Simulation summary

Calculations on W(110) on ZnO(10−10) (wurtzite structure) with r2SCAN+rVV10 with HSE06 band edges yield an electron injection barrier of -0.17 eV. In experiments on W on ZnO, the Schottky barrier for electrons is 0.49 eV ((0001) face, UV ozone cleaned, air exposed; ideality factor 3.2, I-V). Calculations on K3AuSn4 [Pmmn] with r²SCAN yield a C11 of 24.7 GPa, a C12 of 10.4 GPa, a C13 of 6.9 GPa, a C22 of 22.1 GPa, a C23 of 8.5 GPa and a C33 of 68.2 GPa. Calculations on CoGaRhO4 [P4122] (at 300 K) with r2SCAN+U yield a single-grain lattice thermal conductivity κ$_l$ (a axis, 100 nm grain) of 11 W/(m·K), a lattice thermal conductivity κ$_L$ of an individual 100 nm crystallite along the b axis of 11 W/(m·K) and a lattice contribution to the thermal conductivity along c within one grain of size 100 nm of 12 W/(m·K). Calculations on the (01-12) surface of Y2(SO4)3 [R-3c] (ending in O over SO2, from the bulk band edges) with r²SCAN yield a VBM depth below vacuum of 8.43 eV. With r2SCAN+rVV10, we obtain for FrBrCl [I4/mmm] a chlorine electric field gradient (V$_{zz}$) of 8.77 ×10²¹ V/m², a (V$_{xx}$ − V$_{yy}$)/V$_{zz}$ at the Cl site of 0.00, a magnitude of C$_Q$(Cl) of 17.3 MHz and a highest Cl NQR frequency of 8.66 MHz. Calculations on CaFeCoC$_2$ [I$\bar{4}$m2] with r²SCAN yield an average Ca Bader charge of 1.42 e, an average Fe Bader charge of 0.60 e, an average Co Bader charge of 0.41 e and an average C Bader charge of -1.21 e. With r²SCAN, we obtain for the (100) surface of MnFeSi2 [P21] (ending in Mn over Si) a directionally averaged tensile surface stress of 1.2 N/m. Calculations on ZrRhPtIn [F$\bar{4}$3m] with r²SCAN yield a calculated VBM–CBM gap of 0.00 eV. With r2SCAN shifted to the HSE06 gap, we obtain for LaO(O2) [Cmcm] a calculated absorption threshold measured from the band-gap energy of 0.06 eV. With r2SCAN+rVV10, we obtain for Ni(111) grown on InGaSb$_2$(100) [zincblende (110)] (remark: this method failed a lab check: work of separation) an ideal work of separation (W$_{sep}$) of 2.00 J/m^2. With optB86b-vdW, we obtain for silver cyanide [P6mm] (remark: doubtful: it relaxed to a cell whose proportions differ from the given one's by over 8%; without LO-TO splitting) a highest phonon wavenumber at q = 0 (without LO–TO splitting) of 2242 1/cm. When AgCN (R3m) is measured, the highest zone-centre phonon is 2164 cm⁻¹ (powder, infrared spectroscopy). Calculations on holes in lithium trihydrogen selenite [Pc] with r2SCAN + spin-orbit coupling yield a thermopower S with 1e+18 carriers/cm³ at 900 K of 776 μV K⁻¹, a thermopower S with 1e+19 carriers/cm³ at 900 K of 578 μV K⁻¹, a thermopower S with 1e+20 carriers/cm³ at 900 K of 379 μV K⁻¹ and a thermopower S with 1e+21 carriers/cm³ at 900 K of 184 μV K⁻¹. With r2SCAN+rVV10, we obtain for Pnma Cr3C2(001) on Im-3m W(110) an ideal work of separation (W$_{sep}$) of 5.88 J/m^2, a smallest cross-interface atomic separation of 2.23 angstrom and a junction contact potential of -0.228 eV. Calculations on Rb$_2$O$_2$H$_2$SeCl$_4$ [Cmc2$_1$] with r²SCAN yield a nonpolar reference energy per atom above the polar state of 139 meV/atom. With r²SCAN, we obtain for BaSr$_2$MoSe$_6$ [I4$_1$/acd] a volumetric mass density of 4.66 g/cm3, a formation energy with respect to competing phases of 148 meV/atom and a cohesive energy of 4.16 eV/atom. With r²SCAN, we obtain for Sr3Rh2O6 [R-3c] an electron DOS effective mass of 9.4 m0, an effective conduction band density of states (300 K) of 7.3e+20 cm^-3, a ΔE to next CB of 0.00 eV, a hole effective mass of 3.4 m0, a DOS effective mass m*$_{DOS}$ (holes) of 8.3 m0 and a valence band effective density of states N$_v$ at 300 K of 6e+20 cm^-3. Calculations on C$_5$H$_6$ClN$_3$O$_2$ [P$\bar{1}$] with r2SCAN+rVV10 yield an E$_{hull}$ of 444 meV/atom, a cohesive energy of 4.49 eV/atom and a volumetric mass density of 1.74 g/cm3. With r2SCAN+rVV10 with HSE06 band edges, we obtain for an AgAlSe$_2$(103)/La$_2$SiO$_5$(010) junction a valence band lineup (film measured from the substrate) of 1.70 eV and a conduction band lineup (film measured from the substrate) of -2.23 eV. With r²SCAN, we obtain for KAuO2 [Pmmm] a bulk elastic modulus of 57 GPa. Calculations on Sc$_4$GaAl$_3$N$_8$ [R3m] (in the Sc$_4$InAl$_3$N$_8$ lattice) with DD-r2SCANH yield a calculated VBM–CBM gap of 1.44 eV. Calculations on mercury [R$\bar{3}$m] with r²SCAN yield a DOS at the Fermi level of 0.30 per eV per atom. Calculations on S on N's site in Ca3N2 [R-3c] with r2SCAN with HSE06 band edges (remark: further charges may be stable) yield a (0/1+) thermodynamic transition level above the valence band edge of 1.70 eV and a (0/1+) thermodynamic transition level below the conduction band edge of 0.02 eV. With r²SCAN, we obtain for Pb$_{15}$Zr$_{16}$RuO$_{48}$ [P1] (remark: the magnetic order is undecided) a maximum on-site magnetic moment of 1.23 μ_B, a magnetization of 0.02 T and an energy of the lowest non-ferromagnetic order relative to the ferromagnetic state of 0.0 meV per magnetic atom. With r2SCAN+U, we obtain for CaMg$_{14}$CoO$_{16}$ [P4/mmm] (remark: without LO-TO splitting) a highest phonon wavenumber at q = 0 (without LO–TO splitting) of 660 1/cm. Calculations on TaMoCN [Pmm2] with PET-OMat-S (machine-learned potential) yield a lowest zone-centre optic mode frequency (negative when imaginary) of 199.6 1/cm. Calculations on the (001) surface of Ba3Ga3N5 [C2/c] (ending in half a plane of Ba over N) with r²SCAN yield a surface energy γ of 0.85 J/m^2. Calculations on Mg$_2$ZrTiO$_6$ [R3] with GW (G0W0 from PBEsol) yield a calculated minimum vertical band gap of 5.828 eV. Calculations on BaLaTe$_2$ [P4/mmm] with optB86b-vdW (remark: doubtful: it includes the strain energy of another functional's geometry) yield a formation energy from the elements of -1.66 eV/atom. With r2SCAN+D3(BJ), we obtain for PdNb$_2$Se$_6$ [C2/m] a D(E) averaged from about 0.2 eV below to about 0.2 eV above E$_F$ of 0.522 states/eV per atom. Calculations on PdPtP [Pnma] with r²SCAN yield an average atomic basin volume of palladium from Bader analysis of 15.2 Å³, an average atomic basin volume of platinum from Bader analysis of 17.5 Å³ and an average atomic basin volume of phosphorus from Bader analysis of 12.6 Å³. Calculations on GdTa$_7$O$_{19}$ [P$\bar{6}$c2] with r2SCAN and HSE06 yield a C11 of 273 GPa, a C12 of 238 GPa, a C13 of 101 GPa, a C33 of 401 GPa and a C44 of 78.5 GPa. Calculations on Al incorporated on the Ge sublattice in Zn$_2$GeSiN$_4$ [P2$_1$] with r2SCAN with HSE06 band edges (remark: further charges may be stable) yield a (1-/0) thermodynamic transition level above the valence band edge of 0.59 eV and a (1-/0) thermodynamic transition level below the conduction band edge of 3.56 eV.